r2SCAN+rVV10 gives orthorhombic BaSe (space group #63) an average volume per atom of 33 Å³ per atom. In experiments on BaSe (Fm-3m), the volume is 35.94 Å³/atom (diffraction). PBE+U predicts that cubic Cu2O (space group #224) (under uniaxial strain of -1.5% in the [111] direction) has an average volume per atom of 14 Å³ per atom. When unstrained Cu2O (Pn-3m) is measured, the volume is 12.96 Å³/atom (diffraction). r²SCAN gives rhombohedral NaTaN2 (space group #166) (-2.4% isotropic strain within the (11-20) plane) an average volume per atom of 11 Å³ per atom. PBEsol predicts that orthorhombic SnW3O8 (space group #71) has an average volume per atom of 12 Å³ per atom. PBEsol gives trigonal Ga2Cu (space group #164) an average volume per atom of 15 Å³ per atom. Measurements on Ga2Cu (P4/mmm) find a volume of 15.59 Å³/atom (diffraction). r²SCAN gives RaPd2As2 (space group P4/mmm) an average volume per atom of 23 Å³ per atom. LDA predicts that trigonal BaAlSiH (space group #156) has an average volume per atom of 20 Å³ per atom. r²SCAN predicts that trigonal LiYCu2P2 (space group #164) has an average volume per atom of 15 Å³ per atom. r2SCAN+rVV10 predicts that monoclinic Be(BF4)F (space group #9) has an average volume per atom of 11 Å³ per atom. PBEsol gives orthorhombic Ta2MoBC2 (space group #63) an average volume per atom of 11 Å³ per atom. PBEsol predicts that rhombohedral InScAl2N4 (space group #166) has an average volume per atom of 10 Å³ per atom. LDA gives tetragonal Al2PSb (space group #115) (under uniaxial strain of +2.4% in the [110] direction) an average volume per atom of 24 Å³ per atom. r²SCAN predicts that VCr3 (space group Fm-3m) has an average volume per atom of 13 Å³ per atom. r²SCAN gives LiPbBi2 (space group P4/mmm) an average volume per atom of 28 Å³ per atom. r2SCAN+rVV10 predicts that ZrTiFe2Sb2 (space group P-4m2) has an average volume per atom of 19 Å³ per atom. r2SCAN+U predicts that Suzuki-type Li6CoCl8 has an average volume per atom of 18 Å³ per atom. Experimentally, it has a volume of 17.99 Å³/atom (diffraction). PET-MAD-S 1.6 (machine-learned potential) predicts that tetragonal WRu2 (space group #139) has an average volume per atom of 14 Å³ per atom. PBEsol predicts that Sc2AlSi2 (space group Immm) has an average volume per atom of 17 Å³ per atom. PBE predicts that rocksalt LaS has an average volume per atom of 26 Å³ per atom. As measured, it has a volume of 25.08 Å³/atom (diffraction). r2SCAN+U+rVV10 predicts that tetragonal Rb2MnCrBr6 (space group #87) has an average volume per atom of 30 Å³ per atom. r2SCAN+rVV10 predicts that rhombohedral Lu3SbO6 (space group #146) has an average volume per atom of 14 Å³ per atom. EAM (force field) gives rhombohedral AuAg (space group #166) an average volume per atom of 17 Å³ per atom. r2SCAN+rVV10 gives tetragonal CaMgBiSb (space group #129) an average volume per atom of 29 Å³ per atom. r2SCAN+rVV10 gives tetragonal V3O6(AsO4) (space group #115) an average volume per atom of 12 Å³ per atom.